We ran HSE06 on cubic aluminum antimonide and found that its calculated band gap is 1.7 eV. In the lab, it shows a band gap of 1.65 eV (300 K).
When technetium(VII) oxide [Pbca] is calculated with HSE06, the calculated band gap is 4.0 eV.
We ran HSE06 on RbCl₅ [P6₃/mmc] and found that its calculated band gap is 2.7 eV.
We ran B3LYP on YScInN₃ [P3m1] and found that its calculated band gap is 2.7 eV.
When PtSnBr6 [R-3] is calculated with HSE06, the calculated band gap is 1.6 eV.
When tetragonal strontium stannate [I4/mcm] is calculated with HSE06, the calculated band gap is 3.5 eV. As measured, SrSnO3 (Pnma) has a band gap of 3.9 eV (powder, 295 K, UV-Vis-NIR reflectance).
We ran r2SCAN+U on LiMnFe₂O₄ [P1] and found that its calculated band gap is 1.0 eV.
When TlPt₂S₃ [P-3m1] is calculated with HSE06, the calculated band gap is 1.6 eV.
We ran BLYP on A15 Mo₃Ga and found that its calculated band gap is 0.0 eV. In the lab, it shows a band gap of 0 eV (a metal, no gap).
When LiF [Fm-3m] is calculated with DD-r2SCANH, the calculated band gap is 15.7 eV. In the lab, it shows a band gap of 14.2 eV.
When NbN [I41md] is calculated with PBEsol, the calculated band gap is 0.2 eV. In experiments on NbN (Fm-3m), the band gap is 0 eV (a metal, no gap).
When t-barium tetrafluorostannate is calculated with revPBE+D3(BJ), the calculated band gap is 3.6 eV.
When thallium(I) iodide [Cmcm] is calculated with HSE06@PBE, the calculated band gap is 2.6 eV. Measurements on it find a band gap of 2.8 eV.
We ran HSE06@PBE on the 2H-aluminium phosphide (10-10) surface (6.7 Å slab) and found that its calculated band gap is 2.6 eV. When bulk AlP (F-43m) is measured, the band gap is 2.45 eV (300 K).
We ran HSE06+D3(BJ) on InGaO₃ [R-3] ([0001] axis strained uniaxially by -0.8%) and found that its calculated band gap is 3.5 eV. Measurements on unstrained InGaO3 (β-Ga2O3 type, C2/m) find a band gap of 3.3 eV (approximate).
When LiBaSb [Pnma] (start: r²SCAN) is calculated with GW (G0W0@r2SCAN), the calculated band gap is 1.4 eV.
We ran HSE06 on NaGeP [P6₃mc] and found that its calculated band gap is 1.1 eV.
When Sc₅InN₆ [P2/m] ([010] axis strained uniaxially by -2%) is calculated with PBEsol0, the calculated band gap is 2.1 eV.
When rhombohedral LAO [R-3c] is calculated with GW (G0W0@r2SCAN), the calculated band gap is 6.0 eV. When it is measured, the band gap is 5.6 eV (perovskite).
We ran r2SCAN+rVV10 on CaNi₂Ga [P6₃/mmc] and found that its calculated band gap is 0.0 eV.
We ran r2SCAN+rVV10 on AgCaF₃ [R3c] and found that its calculated band gap is 2.8 eV.
When Zn2SO [P-4m2] is calculated with HSE06, the calculated band gap is 1.8 eV. When ZnO0.5S0.5 (alloy) is measured, the band gap is 2.6 eV (film).
When rock-salt strontium sulphide (+1.5% (001) biaxial strain) is calculated with GW (G0W0@PBE), the calculated band gap is 3.9 eV. Measurements on unstrained SrS (Fm-3m) find a band gap of 4.1 eV (298 K).
When Ra₂AcNbO₆ [C2/m] is calculated with HSE06, the calculated band gap is 4.5 eV.